[r2SCAN meta-GGA] monoclinic KC2N2I (#12), uniaxial strain ε = +2% along [010]: mean atomic volume = 25.2 Å³ per atom
[HSE06 hybrid DFT] zinc-blende gallium arsenide, V_Ga–H_i pair (remark: v_Ga–H_i can rearrange into a lower defect; v_Ga can rearrange into a lower defect): Eb (EF at the VBM, energy cost of separating the pair) = 1.44 eV, Eb (EF at midgap, energy cost of separating the pair) = 2.20 eV, Eb (EF at the CBM, energy cost of separating the pair) = 1.34 eV, Eb (neutral defects, energy cost of separating the pair) = 2.79 eV
[HSE06 hybrid DFT] triclinic Cu2HPSe4 (#1): mean atomic volume = 20.1 Å³ per atom
[HSE06+BSE] MgSiO3 (R3c), at 4.5 GPa: Eb (lowest direct exciton) = 0.585 eV, EX (lowest bright state) = 7.315 eV, refractive index at λ = 589 nm from the Bethe–Salpeter equation = 1.808 [expt.: MgSiO3 (enstatite) at ambient pressure: refractive index = 1.66 (at 589 nm, single listed value)]
[r2SCAN+rVV10] rhombohedral Na3YbCl6 (#146): E_hull = 0.0 meV atom⁻¹, energy of cohesion = 3.61 eV per atom, mass density = 3.02 g/cc, spin-orbit-corrected formation energy per atom = -2.266 eV per atom
[r2SCAN meta-GGA] tetragonal UCu2Si2 (#139): magnetic moment per atom = 0.00 μB/atom [expt.: saturation moment per atom = 0.35 μB (single crystal, 2 K, magnetisation)]
[r2SCAN meta-GGA] monoclinic Na3NdTb2S6 (#12) (remark: 4f levels left out): E_hull = 3 meV atom⁻¹, mass density = 4.28 g/cc
[r2SCAN meta-GGA] orthorhombic Cs2BeF4 (cesium tetrafluoroberyllate) (#62): B0 = 28 GPa
[r2SCAN+rVV10] triclinic PdSeICl (#2): conduction-band mass along the layers = 0.70 mₑ, density of states effective mass for electrons = 1.2 mₑ, effective density of states in the conduction band at 300 K = 3.3e+19 per cm³, energy difference between the first and second conduction bands = 0.08 eV, effective mass of holes = 0.99 mₑ, in-plane mh* = 0.99 mₑ
[r2SCAN meta-GGA] alpha-aluminum arsenate: maximum squared thickness-shear coupling factor = 4.2 %, maximum clamped-film piezoelectric constant e31,f = 0.28 C m⁻², maximum thin-film energy harvesting figure of merit = 1.8 GPa
[r2SCAN with HSE06 band edges] CuAu-ordered GaAlN2 (P-4m2), C on N's site: number of unpaired electrons in the +1 charge state = 2, number of unpaired electrons in the 0 charge state = 1, number of unpaired electrons in the -1 charge state = 0.00
[r2SCAN meta-GGA] orthorhombic CaSc2SiN4 (#63): band-gap shift per unit pressure = -3.4 meV/GPa, theoretical volume deformation potential of the band gap aV = 0.60 eV, theoretical direct-gap volume deformation potential aV = 0.73 eV, bulk modulus B = 174 GPa